Values from experiment

Q: What volume of the unit cell has been measured for Lu (hcp, P63/mmc, 2 atoms per cell, 298 K)?
A: 58.88 Å³, or 29.44 Å³ per atom.

Task: give the experimental result for TiH8C4NO10 (P6422, Z = 3, 130 K, diffraction).
Answer: volume of the unit cell 752.5 Å³, or 10.45 Å³ per atom